| Compound | Symmetry | measured | Functional | Result |
|---|---|---|---|---|
| IrSn4 | P3121 | - | DFT-PBEsol | mean linear thermal expansion at 300 K in the full quasi-harmonic approximation by PBEsol 11.6 10⁻⁶/K; share of the other modes' expansion at 300 K that stiffening modes cancel, by PBEsol 0.0 % |
| CaCuSb | P-62m | - | PBEsol, fully quasi-harmonic | mean linear thermal expansion at 300 K in the full quasi-harmonic approximation by PBEsol 25.4 10⁻⁶/K |
| BeB₂C₂ | Pbcm, No. 57 | - | DFT-PBEsol | mean linear thermal expansion at 300 K in the full quasi-harmonic approximation by PBEsol 3.8 10⁻⁶/K; share of the other modes' expansion at 300 K that stiffening modes cancel, by PBEsol 0.0 % |
| Hg₃IrTm₄ | Cmmm, No. 65 | - | DFT-PBEsol | mean linear thermal expansion at 300 K in the full quasi-harmonic approximation by PBEsol 13.5 10⁻⁶/K; share of the positive part of the expansion at 300 K that modes with a negative Grüneisen parameter cancel, by PBEsol 0.0 % |
| Y₃PaC₂H₄ | P3̄m1, No. 164 | - | PBEsol, fully quasi-harmonic | mean linear thermal expansion at 300 K in the full quasi-harmonic approximation by PBEsol 6.6 10⁻⁶/K |
| TaTi₂N₃ | Immm, No. 71 | - | DFT-PBEsol | mean linear thermal expansion at 300 K in the full quasi-harmonic approximation by PBEsol 8.0 10⁻⁶/K; share of the other modes' expansion at 300 K that stiffening modes cancel, by PBEsol 0.0 % |
| InCu₄Dy | F4̄3m, No. 216 | - | DFT-PBEsol | mean linear thermal expansion at 300 K in the full quasi-harmonic approximation by PBEsol 15.8 10⁻⁶/K; share of the other modes' expansion at 300 K that stiffening modes cancel, by PBEsol 0.0 %; mismatch with 21 × 10⁻⁶/K of the mean linear thermal expansion at 300 K by PBEsol 6.5 10⁻⁶/K |
| AuYLa | Pnma, No. 62 | - | DFT-PBEsol | mean linear thermal expansion at 300 K in the full quasi-harmonic approximation by PBEsol 9.8 10⁻⁶/K; share of the other modes' expansion at 300 K that stiffening modes cancel, by PBEsol 3 % |
| anti-Th3P4-type La₄Sb₃ | - | - | DFT-PBEsol | mean linear thermal expansion at 300 K in the full quasi-harmonic approximation by PBEsol 11.5 10⁻⁶/K; share of the other modes' expansion at 300 K that stiffening modes cancel, by PBEsol 0.0 % |
| Cu₂ScSi₂ | I4/mmm, No. 139 | - | PBEsol, fully quasi-harmonic | mean linear thermal expansion at 300 K in the full quasi-harmonic approximation by PBEsol 12.1 10⁻⁶/K |
| rock-salt dysprosium antimonide | - | - | DFT-PBEsol | mean linear thermal expansion at 300 K in the full quasi-harmonic approximation by PBEsol 10.6 10⁻⁶/K |
| purple plague (AuAl2) | Fm-3m | - | DFT-PBEsol | mean linear thermal expansion at 300 K in the full quasi-harmonic approximation by PBEsol 11.1 10⁻⁶/K; share of the other modes' expansion at 300 K that stiffening modes cancel, by PBEsol 0.0 %; mismatch with 21 × 10⁻⁶/K of the mean linear thermal expansion at 300 K by PBEsol 10.5 10⁻⁶/K |
| LaPO4 | P6222 | LaPO4 (P21/c): linear thermal expansion coefficient 10 10⁻⁶/K (polycrystal, 293 to 1273 K) | PBEsol, fully quasi-harmonic | mean linear thermal expansion at 300 K in the full quasi-harmonic approximation by PBEsol 4.2 10⁻⁶/K |
| Be₂ScGdSi₂ | P6̄m2, No. 187 | - | PBEsol, fully quasi-harmonic | mean linear thermal expansion at 300 K in the full quasi-harmonic approximation by PBEsol 9.3 10⁻⁶/K |
| Cu₄PS | P4/mmm, No. 123 | - | DFT-PBEsol | mean linear thermal expansion at 300 K in the full quasi-harmonic approximation by PBEsol 22.7 10⁻⁶/K; share of the other modes' expansion at 300 K that stiffening modes cancel, by PBEsol 0.0 % |
| rock-salt scandium monosulfide | Fm3̄m, No. 225 | - | DFT-PBEsol | mean linear thermal expansion at 300 K in the full quasi-harmonic approximation by PBEsol 13.3 10⁻⁶/K; share of the other modes' expansion at 300 K that stiffening modes cancel, by PBEsol 0.0 % |
| YB2C | Pmma | - | PBEsol, fully quasi-harmonic | mean linear thermal expansion at 300 K in the full quasi-harmonic approximation by PBEsol 7.3 10⁻⁶/K |
| CuY₂ | Pnma, No. 62 | - | DFT-PBEsol | mean linear thermal expansion at 300 K in the full quasi-harmonic approximation by PBEsol 12.3 10⁻⁶/K; share of the other modes' expansion at 300 K that stiffening modes cancel, by PBEsol 0.0 % |
| Nb₂Zr₃Si₃N | P6₃/mcm, No. 193 | - | DFT-PBEsol | mean linear thermal expansion at 300 K in the full quasi-harmonic approximation by PBEsol 6.6 10⁻⁶/K; share of the other modes' expansion at 300 K that stiffening modes cancel, by PBEsol 0.0 % |
| TaDyN₂ | P6₃/mmc, No. 194 | - | PBEsol, fully quasi-harmonic | mean linear thermal expansion at 300 K in the full quasi-harmonic approximation by PBEsol 5.3 10⁻⁶/K |
| NbP₂ (niobium diphosphide) | C2/m, No. 12 | - | DFT-PBEsol | mean linear thermal expansion at 300 K in the full quasi-harmonic approximation by PBEsol 5.3 10⁻⁶/K; share of the other modes' expansion at 300 K that stiffening modes cancel, by PBEsol 1 % |
| Tl₃HgTb₂ | Cmmm, No. 65 | - | DFT-PBEsol | mean linear thermal expansion at 300 K in the full quasi-harmonic approximation by PBEsol 21.7 10⁻⁶/K; share of the positive part of the expansion at 300 K that modes with a negative Grüneisen parameter cancel, by PBEsol 0.0 % |
| Ti₄C₃N | Pm3̄m, No. 221 | - | DFT-PBEsol | mean linear thermal expansion at 300 K in the full quasi-harmonic approximation by PBEsol 6.3 10⁻⁶/K; share of the other modes' expansion at 300 K that stiffening modes cancel, by PBEsol 0.0 % |
| Al₂La₂I | P6₃/mmc, No. 194 | - | PBEsol, fully quasi-harmonic | mean linear thermal expansion at 300 K in the full quasi-harmonic approximation by PBEsol 13.9 10⁻⁶/K |
| OsCo₃Sb₁₂ | R3̄, No. 148 | - | DFT-PBEsol | mean linear thermal expansion at 300 K in the full quasi-harmonic approximation by PBEsol 8.5 10⁻⁶/K; share of the other modes' expansion at 300 K that stiffening modes cancel, by PBEsol 3 % |
| In₄PdNa | Pmma, No. 51 | - | DFT-PBEsol | mean linear thermal expansion at 300 K in the full quasi-harmonic approximation by PBEsol 27.3 10⁻⁶/K; share of the other modes' expansion at 300 K that stiffening modes cancel, by PBEsol 0.0 % |
| OsRuZr₄Si₄ | Cm, No. 8 | - | DFT-PBEsol | mean linear thermal expansion at 300 K in the full quasi-harmonic approximation by PBEsol 6.9 10⁻⁶/K; share of the other modes' expansion at 300 K that stiffening modes cancel, by PBEsol 0.0 % |
| ThSbTe | P4/nmm, No. 129 | - | DFT-PBEsol | mean linear thermal expansion at 300 K in the full quasi-harmonic approximation by PBEsol 10.8 10⁻⁶/K; share of the other modes' expansion at 300 K that stiffening modes cancel, by PBEsol 0.0 %; mismatch with 8 × 10⁻⁶/K of the mean linear thermal expansion from 300 to 1000 K by PBEsol 2.4 10⁻⁶/K |